The electron affinity of the Cl atom is 349 kJ/mol. Ar has no positive electron affinity: its atomic anion is unbound. K has an electron affinity of 48 kJ/mol. The element Ca has an electron affinity of 2.4 kJ/mol.